DFT results

With DFT (r2SCAN), we obtain for Hf2Ni2Cu3 [C2/m, #12] a Drude plasma energy ħΩ_p of 4.08 eV, an rms Fermi velocity ⟨v_F²⟩^(1/2) of 3.90 ×10⁵ m/s, a product of electrical resistivity ρ and carrier mean free path λ of 12.5 ×10⁻¹⁶ Ω m², a smallest principal plasma frequency of 3.59 eV, a largest principal value of ω_p of 4.34 eV and a best-axis ρλ of 11.0 ×10⁻¹⁶ Ω m². With DFT (r2SCAN), we obtain for K2Mn3S4 [P2/c, #13] a max. phonon frequency of 345 cm^-1, an ω_LO,max at Γ of 345 cm^-1, a ⟨ω_ph⟩ of 179 cm^-1, a θ_D (from mean phonon frequency) of 343 K, a maximum phonon gap width Δω_max of 34 cm^-1 and a zero-point energy of 33.2 meV atom⁻¹. Calculations on BaAg4Te3 [Cmcm, #63] with hybrid DFT (HSE06) yield a calculated smallest direct band-gap energy E_g,dir of 0.59 eV. Calculations on Ga2Se2Te [I41md] (-3% uniaxial strain along [001]) with DFT (r2SCAN) yield an atomic volume of 28.6 Å3/atom. Experiment gives unstrained Ga2Se2Te (I41md) a volume of 28.26 Å³/atom (diffraction). Calculations on the point defect Ca(Ag) in AgPO3 [P2_1/c, #14] with hybrid DFT (HSE06) yield an E(+/-) - E_VBM of 3.02 eV and an E_CBM - E(+/-) of 0.80 eV. Calculations on Sc4Ir5Zn [P4/mmm] with DFT (r2SCAN) yield a Drude plasma energy ħΩ_p of 4.80 eV, an rms Fermi velocity ⟨v_F²⟩^(1/2) of 7.78 ×10⁵ m/s, a product of electrical resistivity ρ and carrier mean free path λ of 17.7 ×10⁻¹⁶ Ω m², a smallest principal plasma frequency of 4.75 eV, a largest principal value of ω_p of 4.89 eV and a best-axis ρλ of 16.5 ×10⁻¹⁶ Ω m². Calculations on Hf2AlSn3 [Amm2, #38] with DFT (r2SCAN) yield a N(E_F) with SOC of 0.25 per eV per atom. With DFT (r2SCAN), we obtain for BaNi3 [R-3m] an elastic constant C11 of 197 GPa, an elastic constant C12 of 64.0 GPa, an elastic constant C13 of 21.9 GPa, an elastic constant C33 of 130 GPa, an elastic constant C44 of 9.7 GPa and an elastic constant C14 of 3.8 GPa. With DFT (r2SCAN), we obtain for LiCo3Ga4 [Pmmm, #47] a bulk elastic modulus of 127 GPa. With mBEEF, we obtain for NpNi2Si2 [I4/mmm, #139] (+2.25% (110) biaxial strain, out-of-plane dimension fixed) a density of electronic states g(E) within roughly 0.4 eV on either side of the Fermi level of 0.985 states/eV per atom, a spin polarisation near the Fermi level of -8.07 % and a largest local magnetic moment (spin contribution) of 3.478 Bohr magnetons. With r2SCAN+rVV10, we obtain for Ca2RhB [R3m, #160] an interband ε_2 at 0.5 eV of 68, an interband ε_2 at 0.75 eV of 16, an interband ε_2 at 1 eV of 7.4, an interband ε_2 at 1.25 eV of 4.9, an interband ε_2 at 1.5 eV of 7.4 and an interband ε_2 at 2 eV of 13. Calculations on Co3In2O8 [C2/m, #12] with hybrid DFT (HSE06) yield a calculated electronic band gap of 0.68 eV.